GaO₃Sc (P6₃cm, No. 185) was studied in r²SCAN, where its one-dimensional r.m.s. amplitude of vibration of scandium atoms at 298 K equals 0.063 Å, its one-dimensional r.m.s. amplitude of vibration of gallium atoms at 298 K equals 0.058 Å and its one-dimensional r.m.s. amplitude of vibration of oxygen atoms at 298 K equals 0.069 Å.

Within r²SCAN+rVV10 shifted to the HSE06 gap, Cl₇K₃Sb (Cm, No. 8) is found to have a theoretical absorption onset relative to the band gap of 0.10 eV, an E_onset (direct absorption, α = 10/μm) of 0.97 eV, an α at 589 nm (direct transitions only) of 1.4 per μm and an ideal solar cell efficiency for a 0.5 μm thick absorber with direct absorption only of 10.1 %.

F₃Pt (R3̄c, No. 167) was studied in r²SCAN, where its electronic DOS in a window of about ±0.2 eV centered on the Fermi energy equals 0.593 states/eV per atom.

Experimentally, AsNaSr (P-62m) has a volume of 27.04 Å³/atom (diffraction). AsNaSr (P6̄2m, No. 189) was studied in r²SCAN, where its average volume per atom equals 27.1 Å³/atom.

Li2AgAuZrS4 (I222) was studied in PET-OMAD-S+D3(BJ) (machine-learned potential), where its lowest zone-centre optic mode frequency (negative when imaginary) equals -28.65 1/cm.

In₄IrPtSr₂ (Amm2, No. 38) was studied in HSE, where its average volume per atom equals 24.5 Å³/atom.

InSc₂Sn₃ (I4₁/amd, No. 141) was studied in r²SCAN, where its color coordinate L* equals 81, its a* value equals 0.00, its CIELAB yellow-blue coordinate b* equals 1 and its metric chroma C*ab equals 1.

SiAsSe (Pnna) was studied in r²SCAN+rVV10, where its ΔE_hull equals 0.0 meV atom⁻¹, its crystal binding energy relative to isolated atoms equals 3.84 eV atom⁻¹ and its D_calc equals 4.10 g/cm³.

Within r²SCAN + SOC, In₂MgSe₄ (R3̄m, No. 166) (remark: The undoped crystal's own electrons and holes change the coefficient by 10 μV/K or more up to 10¹⁹ per cm³ at 900 K, and the second set's often at heavier doping and lower temperature too. Those values, of which some even have their sign reversed, hang on the gap, and on giving electrons and holes the same relaxation time. r2SCAN usually makes a gap too narrow. HSE06 gives these bands a gap of 1.17 eV) is found to have a relaxation-time-normalized electrical conductivity of the undoped crystal parallel to the a axis at 600 K of 0.0036 ×10¹⁸ per Ω m s, a relaxation-time-normalized electrical conductivity of the undoped crystal parallel to the a axis at 900 K of 0.077 ×10¹⁸ per Ω m s, an undoped electrical conductivity over relaxation time along the c axis at 600 K of 0.0027 ×10¹⁸ per Ω m s and an undoped electrical conductivity over relaxation time along the c axis at 900 K of 0.057 ×10¹⁸ per Ω m s.

Within r²SCAN+rVV10, GeTe₆Ti (C2/m, No. 12) is found to have a pressure derivative of the band gap of -80.5 meV/GPa, a theoretical change in band gap per unit volumetric strain of 1.81 eV, a theoretical V(∂Eg^dir/∂V) of 1.87 eV and an inverse volume compressibility of 22.5 GPa.

Within HSE, BaO₄Si₃ (P6̄2c, No. 190) is found to have a theoretical minimum direct energy gap of 2.47 eV and a theoretical fundamental gap including spin–orbit effects of 2.19 eV.

Within r²SCAN, TlNi2Se2 (I4/mmm) is found to have a Neel temperature of 266 K, a mean-field transition temperature TMF of 527 K, a paramagnetic Curie–Weiss temperature of 481 K and a bandwidth of the spin-wave dispersion of 547 meV.

Within r²SCAN + SOC, electrons in Ag₂O₃Ti (C2/c, No. 15) is found to have a S (300 K, doping 1e+18 cm⁻³) of -533 μV/K, a S (300 K, doping 1e+19 cm⁻³) of -337 μV/K, a S (300 K, doping 1e+20 cm⁻³) of -160 μV/K and a S (300 K, doping 1e+21 cm⁻³) of -38 μV/K.

BaSi on GaN(10-10) was studied in r²SCAN with HSE06 band edges (remark: this method failed its lab check), where its n-type barrier height equals 1.00 eV and its p-type barrier height equals 2.16 eV.

Within r²SCAN, MnMo₂Si₂(211) surface (P4/mbm, No. 127) is found to have a WF of 4.55 eV.

Within r²SCAN, AlBaF₅ (P2₁2₁2₁, No. 19) is found to have a Bader partial charge averaged over Ba sites of 1.76 e, a Bader partial charge averaged over Al sites of 2.64 e and a Bader partial charge averaged over F sites of -0.88 e.